Calculations on holes in BaSiN2 [Cmce] with HSE06 with spin–orbit coupling yield a Seebeck coefficient S at T = 600 K and doping concentration 1e+18 cm⁻³ of 676 uV/K, a Seebeck coefficient S at T = 600 K and doping concentration 1e+19 cm⁻³ of 478 uV/K, a Seebeck coefficient S at T = 600 K and doping concentration 1e+20 cm⁻³ of 290 uV/K and a Seebeck coefficient S at T = 600 K and doping concentration 1e+21 cm⁻³ of 134 uV/K.
With r2SCAN+D3(BJ)-ATM, we obtain for AlB2-type zirconium diboride an atomic volume of 10.2 Å3/atom. When ZrB2 (P6/mmm) is measured, the volume is 10.18 Å³/atom (diffraction).
Calculations on In2Zn2Ag [P4/mbm] with r2SCAN yield a volume-specific absorption cross-section σ_abs/V of a small sphere in H₂O (400–700 nm) of 5.5 μm²/μm³ and a volume-specific absorption cross-section σ_abs/V of a small sphere in H₂O (700–1350 nm) of 1.2 μm²/μm³.
Calculations on ZnCo2Ca [R3m] with r2SCAN yield an intraband plasma frequency of 4.15 eV, an RMS Fermi velocity of 4.94 ×10⁵ m/s, a figure of merit ρ0λ of 16.1 ×10⁻¹⁶ Ω m², a ħω_p,min of 2.45 eV, an ωp,max of 4.78 eV and an electrical resistivity times electron mean free path (ρ·λ) for transport along the best axis of 12.3 ×10⁻¹⁶ Ω m².
With r2SCAN, we obtain for AuNi3P8 [R-3] a lightness in the CIE L*a*b* color space of 79, a CIE a* of -1, a CIE 1976 b* coordinate of -3 and a chroma in the CIE L*a*b* colour space of 3.
Calculations on a vacancy on the O sublattice (V_O) in indium tellurate (In2TeO6) [P321] (site 6g at 0.13 0.59 0.27) with HSE06 (remark: further charges may be stable) yield an E(2+/+) - E_VBM of 2.07 eV, an E_CBM - E(2+/+) of 1.02 eV, an E(+/0) - E_VBM of 2.21 eV and an E_CBM - E(+/0) of 0.88 eV.
With r2SCAN, we obtain for Cs3KSi4As4Te4 [P-43m] an E_form of -0.51 eV atom⁻¹.
Calculations on Cu2Co3Ba [P6/mmm] with PBEsol yield a c13 of 73.39 GPa, a c33 of 201.4 GPa, a c44 of 50.56 GPa, a maximum atom-resolved spin moment of 1.468 μB, a Poisson's ratio νH in the Hill approximation of 0.329 and a polycrystalline longitudinal sound velocity of 4.572 km s⁻¹.
With r2SCAN, we obtain for a (001) slab of Sc5GeSe5 [C2/m] (terminated by a half layer of Se, with ScSe beneath) a mean tensile surface stress (τ11 + τ22)/2 of 0.4 N/m.
Calculations on BiCaBaF [P4/nmm] with PBEsol (remark: doubtful) yield a mean high-frequency relative permittivity of 7.412 and a polarization-averaged long-wavelength refractive index of 2.723.
Calculations on Bi2NbTa [Pmm2] (+1% biaxial strain in the (010) plane) with r2SCAN yield a first-shell Nb bond distance (max.) of 2.884 Å and an ε⊥ (normal to the (010) plane) of -1.346 %.
Calculations on SnInAlMgO6 [R3] with HSE06 yield an a of 5.172 Å, a c of 14.10 Å, a mass density of 5.807 g cm⁻³ and a mean nearest-neighbour distance of 1.976 Å.
Calculations on GaMgLa [P6_3/mmc] with OFR2 (remark: doubtful: it includes the strain energy of another functional's geometry) yield an E_form of -0.45 eV atom⁻¹.
With r2SCAN+U+rVV10, we obtain for MnBa2RbCl8 [P-1] an electron effective mass m* of 11.00 m0.
With r2SCAN+rVV10, we obtain for Cs2Pt3Se4 [Fmmm] (at 300 K) a lattice thermal conductivity along the a axis of 2.9 W/m·K, a lattice thermal conductivity along the b axis of 2.6 W/m·K and a κph ∥ c of 0.48 W/m·K.
With r2SCAN, we obtain for Ru3Zr2Sb2 [R3m] an E_form of -0.70 eV atom⁻¹.
Calculations on GaRbPH [P3m1] (at 300 K) with r2SCAN yield a phonon frequency below which 50% of the heat is carried for a grain size of 100 nm of 56 cm⁻¹ and a phonon frequency below which 90% of the heat is carried for a grain size of 100 nm of 140 cm⁻¹.
Calculations on the (100) surface of Sr2MoO4 [Pbca] (ending in half a plane of O over Sr2MoO2, from the bulk band edges) with HSE06 yield a surface electron affinity χ of 2.46 eV.
With r2SCAN+rVV10, we obtain for C18H17BrOTi [P-1] an electron m* at 10° relative to the c axis of 7.3 m0 and an effective electron mass at 10° to the b* axis of 13 m0.
With r2SCAN+rVV10, we obtain for a (100) slab of VSbO5 [C2/c] a γ_surf of 0.88 J/m^2.
With r2SCAN, we obtain for Zn6Ni6Sr [Immm] an electron occupation of the 3d subshell per nickel atom of 9.0, an occupied Ni 3d band centre relative to EF of -1.63 eV, an electron occupation of the 3d subshell per zinc atom of 10 and an occupied Zn 3d band centre relative to EF of -7.39 eV.
Calculations on LaSnSbS6 [P312] with r2SCAN yield a frequency of the lowest Γ-point optical mode (negative values denote imaginary frequencies) of 65.68 cm⁻¹.
With r2SCAN+U, we obtain for VTiO4 [Pm] an absolute difference between majority- and minority-spin VBM energies of 1.54 eV and a CBM offset between the two spin channels of 0.41 eV.
With r2SCAN, we obtain for IrMgAs [P-62m] an iridium 5d density of states at the Fermi energy per eV per iridium atom of 0.32, an arsenic 4s density of states at the Fermi energy per eV per arsenic atom of 0.030 and an arsenic 4p density of states at the Fermi energy per eV per arsenic atom of 0.22.
With r2SCAN, we obtain for zircon-type LuVO4 [I41/amd] a static dielectric constant ε0 of 11.6.
Calculations on RuTlCsBr6 [P4_2/mmc] with PBEsol yield an atomic volume of 30.0 Å3/atom.
Calculations on Pu3CdRb4O12 [Im-3m] with r2SCAN+U yield a highest spin moment in any atom-centred sphere of 2.00 μB.
Calculations on holes in BaSc2Se4O12 [P-1] with r2SCAN with spin–orbit coupling yield a Seebeck coefficient S at T = 600 K and doping concentration 1e+18 cm⁻³ of 717 uV/K, a Seebeck coefficient S at T = 600 K and doping concentration 1e+19 cm⁻³ of 518 uV/K, a Seebeck coefficient S at T = 600 K and doping concentration 1e+20 cm⁻³ of 322 uV/K and a Seebeck coefficient S at T = 600 K and doping concentration 1e+21 cm⁻³ of 135 uV/K.
With r2SCAN, we obtain for magnesium pyrovanadate (Mg2V2O7) [C2/m] a highest lattice vibrational frequency of 1031 cm⁻¹, a zone-center wavenumber νLO of the highest longitudinal mode of 1030 cm⁻¹, a centroid of the phonon DOS of 404 cm⁻¹, a TD derived from the average phonon frequency of 774 K, a max. phononic bandgap width of 124 cm⁻¹ and a zero-point vibrational energy of 75.1 meV atom⁻¹.
With HSE06, we obtain for SrBa2SeO6 [Fm-3m] an ε∞ of 3.67, a refractive index of 1.92, a refractive index anisotropy (Δn) of 0.000, a sub-bandgap reflectance of 0.099 and an electronic contribution to the polarizability of 16.5 Å³ per formula unit.
With r2SCAN+U, we obtain for columbite cobalt niobate an a-axis hole effective mass of 4.3 m0, a hole effective mass along [001] of 5.3 m0 and a hole effective mass along the b axis of 6.5 m0.
Calculations on Co5Sc2B4 [Fmmm] with r2SCAN yield an electron occupation of the 3d subshell per scandium atom of 1.8, an occupied Sc 3d band centre relative to EF of -2.70 eV, an electron occupation of the 3d subshell per cobalt atom of 7.9, an occupied Co 3d band centre relative to EF of -2.55 eV, an electron occupation of the 2p subshell per boron atom of 2.7 and an occupied B 2p band centre relative to EF of -4.23 eV.